Calculated properties

| Formula | Space group | System | Method | Remark | Result | expt. |
|---|---|---|---|---|---|---|
| K2PbSeSO8 | R3m | - | r²SCAN | - | volume 14.6 A^3/atom | - |
| downeyite (selenium(IV) oxide) | - | - | r2SCANh | - | computed band-gap energy 4.97 eV | - |
| LiFeGaF6 | P4_2nm | - | r2SCAN+U | - | in-plane (ab) electron effective mass 0.61 m0; effective electron mass in the c direction 0.56 m0 | - |
| CoCu3Al3 | R3m | - | r²SCAN | - | volumetric mass density 6.175 g cm⁻³; mean nearest-neighbour (NN) spacing 2.522 Å; cell parameter a 2.693 Å; cell parameter along the c axis 42.47 Å; ⟨d⟩ from the Co site to its 12 NNs 2.580 Å | - |
| Sr2Ni3Ag4 | Fmmm | - | GGA-PBEsol | - | volume 17.9 A^3/atom | - |
| MgSn2Te4 | C2/m | - | HSE | - | computed lowest direct bandgap 0.62 eV; computed Eg (with SOC) 0.19 eV; computed spin-orbit-corrected direct band-gap energy 0.56 eV | - |
| Sr3Pt2Sn3 | Cmcm | - | r²SCAN | - | real part of the dielectric constant at a wavelength of 633 nm 0.76; ε″(633 nm) 13 | - |
| famatinite Cu3SbS4 | I-42m | -2% uniaxial strain along [100] | r2SCAN+D3(BJ)+SOC | - | D(E) averaged from about 0.2 eV below to about 0.2 eV above EF 0.126 states/eV per atom; strain energy 1.212 meV atom⁻¹; uniaxial tensile stress (negative in compression) -1.002 GPa | - |
| A15 Mo3Ge | Pm-3n | - | r²SCAN | - | speed of sound (longitudinal, polycrystalline) 6.515 km s⁻¹; polycrystalline transverse sound velocity 3.587 km s⁻¹; elastic Debye temperature θD 482.5 K | Debye temperature = 510 K (polycrystal, calorimetric, low-temperature specific heat) |
| La5Pt2O12 | C2/m | - | r²SCAN | - | C46 2.9 GPa | - |
| Y3Mg3PdAg2 | P-62m | - | r²SCAN | - | electric field gradient (EFG) Vzz at palladium nuclei 0.45 ×10²¹ V/m²; EFG asymmetry (Pd) 0.00; size of the Pd NMR quadrupolar coupling CQ 7.23 MHz; maximum palladium nuclear quadrupole resonance (NQR) frequency 2.17 MHz; electric field gradient (EFG) Vzz at silver nuclei 3.82 ×10²¹ V/m²; EFG asymmetry (Ag) 0.00 | - |
| C4H7N8NaO3 | P-1 | - | r2SCAN+rVV10 and r2SCAN | - | electron polaron coupling constant α 6.05; Fröhlich coupling constant α for holes 8.03; mean LO phonon frequency ωLO 50 meV | - |
| HfNi2B2 | C2/c | - | r²SCAN | - | volumetric mass density 10.14 g cm⁻³; energy above the lowest-energy combination of other phases 128 meV atom⁻¹; cohesive energy 6.19 eV atom⁻¹; DOS at EF 0.58 per eV per atom | - |
| Tl2BiSbS4 | Imma | - | r2SCAN+rVV10 | - | electric field gradient (EFG) Vzz at bismuth nuclei 1.45 ×10²¹ V/m²; EFG asymmetry (Bi) 0.15; size of the Bi NMR quadrupolar coupling CQ 14.8 MHz; maximum bismuth nuclear quadrupole resonance (NQR) frequency 2.46 MHz; electric field gradient (EFG) Vzz at antimony nuclei 1.55 ×10²¹ V/m²; EFG asymmetry (Sb) 0.06 | - |
| Sr2ScSbO6 | P21/c | - | derived from HSE06, and from the study of self-trapping (r2SCAN, with the carrier's self-interaction removed), with any spin-orbit correction | - | computed self-trapped electron level above the VBM (any SOC correction included in the gap) 3.61 eV | - |
| Ni(100)/monolayer InSe contact | - | - | r2SCAN+rVV10 | the sheet didn't stay whole | unrelaxed separation energy per unit area 1.836 J/m²; equilibrium interlayer distance deq 1.985 Å; work function Φ of the contact 5.044 eV; vacuum-level shift ΔE_vac upon sheet adsorption -0.477 eV | - |
| monoclinic gallia | - | hafnium–titanium complex (Hf_Ga–Ti_Ga) | r²SCAN | - | pair binding energy (Hf_Ga[+] + Ti_Ga[+] → (Hf_Ga-Ti_Ga)[2+], energy cost of separating the pair) -0.28 eV; pair binding energy (Hf_Ga[+] + Ti_Ga[0] → (Hf_Ga-Ti_Ga)[+], energy cost of separating the pair) 0.11 eV | - |
| SnGeSi4 | P3m1 | - | r²SCAN | - | softest optical mode frequency at q = 0 (negative if unstable) 42.41 cm^-1 | - |
| CaPtSi | P2_1/c | - | r²SCAN | - | Ca 3d PDOS at EF (states/eV/Ca atom) 0.15; Pt 5d PDOS at EF (states/eV/Pt atom) 0.11; Si 3p PDOS at EF (states/eV/Si atom) 0.20 | - |
| beta-strontium orthosilicate | P2_1/c | - | r²SCAN | - | Pugh's ductility index (B/G) 1.84; longitudinal sound velocity 5.90 km s⁻¹; vt 3.31 km s⁻¹; average elastic wave velocity vm 3.69 km s⁻¹; Debye temperature TD 456 K; minimum lattice thermal conductivity κ_min 1.2 W m-1 K-1 | - |
| NiMnCr2O6 | R3 | at T = 600 K | r2SCAN+U | - | phononic part of the thermal conductivity 12 W m-1 K-1; κL (isotopically pure) 12 W m-1 K-1; lattice thermal conductivity κL for 100 nm grains 7.6 W m-1 K-1; thermal diffusivity due to phonons 3.1 mm²/s; CV 3.93 MJ/(m³ K); mode-heat-capacity-weighted average anharmonic linewidth as a percentage of frequency 1.4 | - |
| Ag3Zn2In2 | P-1 | - | r²SCAN | - | ρλ figure of merit along the worst transport axis 14.3 ×10⁻¹⁶ Ω m² | - |
| niobium dioxyfluoride | Ima2 | hole transport | r2SCAN + spin-orbit coupling | - | absolute Seebeck coefficient S(T = 600 K) at doping level N = 1e+18 cm⁻³ 806 μV/K; absolute Seebeck coefficient S(T = 600 K) at doping level N = 1e+19 cm⁻³ 608 μV/K; absolute Seebeck coefficient S(T = 600 K) at doping level N = 1e+20 cm⁻³ 410 μV/K; absolute Seebeck coefficient S(T = 600 K) at doping level N = 1e+21 cm⁻³ 214 μV/K | - |
| DyNiBi | F-43m | bismuth-site carbon | r2SCAN with HSE06 band edges | 4f levels left out | (0/-) thermodynamic transition level above the valence band edge 0.01 eV; (0/-) thermodynamic transition level below the conduction band edge 0.30 eV | - |